DFT results

Q: What does r2SCANh give for Bi15ScO24 (space group P1)?
A: The theoretical energy band gap is 3.44 eV.

Task: estimate the LDA+SOC result for the (10-10) surface of NaLi2LaP2 (space group P-3m1) (11.1 Å film).
Answer: surface energy 1.35 J/m²

Task: estimate the optPBE-vdW result for ScCdSn (space group Cmcm).
Answer: mean density of states in a window of roughly ±0.4 eV centred on EF 0.546 states/eV per atom

Q: What does r2SCAN give for Ba2AgInO4 (space group P4/mmm)?
A: The clamped-ion dielectric permittivity ε(∞) is 4.45, the ionic dielectric constant is 15.2, the index of refraction (n) is 2.11, the birefringence Δn is 0.093, the optical reflectivity at photon energies below Eg is 0.127 and the electronic part of the polarisability (αel) is 19.0 Å³ per formula unit.

Q: What does r2SCAN give for WCr4Al (space group F-43m)?
A: The shear elastic modulus is 113 GPa, the Young's modulus E is 295 GPa, the Poisson's ratio σ is 0.30, the calculated density is 9.16 g/cm³, the bulk modulus of elasticity is 251 GPa and the Ranganathan–Ostoja-Starzewski anisotropy index is 0.04.

Task: estimate the r2SCAN + SOC result for chalcopyrite MgSiP2 (space group I-42d).
Answer: thermoelectric power of the undoped crystal at 900 K -466 μV/K

Task: estimate the r2SCAN with HSE06 band edges result for H in an interstitial position in BaGeTeO6 (space group P312).
Answer: (+/−) charge transition level above the VBM 4.05 eV and (+/−) charge transition level below the CBM 0.97 eV

Q: What does rVV10 give for WSSe (space group P-6m2) (P-6m2 order with 7% unlike pairs) (remark: doubtful: it includes the strain energy of another functional's geometry)?
A: The relative energy vs. P3m1 ordering is 0.952 meV/atom.

Q: What does r2SCAN and HSE06 give for wurtzite-stannite Cu2MnSiSe4?
A: The static dielectric constant κ is 8.6.

Task: estimate the r2SCAN result for Au7Zn2 (space group P-3m1).
Answer: density of states at the Fermi level 0.28 per eV per atom

Task: estimate the PBEsol+DMFT result for CaRu2C2 (space group Fddd).
Answer: largest screened d-shell local moment in the paramagnetic phase 0.030 μ_B, largest instantaneous d-electron local moment 1.486 μ_B and quasiparticle mass renormalization 1.069

Q: What does r2SCAN give for AlH3 (space group Fd-3m)?
A: The formation energy from the elements is -0.06 eV/atom.
Experimentally, AlH3 (Fd-3m) has a formation enthalpy of -7.99 kJ/mol (by differential scanning calorimetry).

Task: estimate the optB88-vdW result for LiPtH (space group P4/mmm).
Answer: mean density of states in a window of roughly ±0.2 eV centred on EF 0.140 states/eV per atom, direction-averaged ωp 6.138 eV, ωp (basal plane) 6.534 eV, c-axis Drude plasma frequency 5.258 eV, direction-averaged resistivity scaling figure of merit (ρ0λ) 14.07 10⁻¹⁶ Ω m² and ρλ figure of merit for basal-plane transport 13.32 10⁻¹⁶ Ω m²

Task: estimate the r2SCAN+rVV10 result for K2U2NpS6 (space group C2/m).
Answer: V/N 29.0 Å³ per atom

Q: What does r2SCAN give for gamma-MnP4 (at 300 K)?
A: The phonon thermal conductivity (κph) is 44 W/m·K, the isotopically pure lattice thermal conductivity is 44 W/m·K, the lattice thermal conductivity including grain-boundary scattering (100 nm grains) is 19 W/m·K, the thermal diffusivity of the lattice is 19 mm²/s, the volumetric heat capacity at constant volume is 2.27 MJ/(m³ K) and the anharmonic linewidth/frequency (heat-capacity-weighted, %) is 0.18.

Task: estimate the r2SCAN result for RbIr(PO4)2 (space group R-3).
Answer: degree of spin polarization of the current -100 %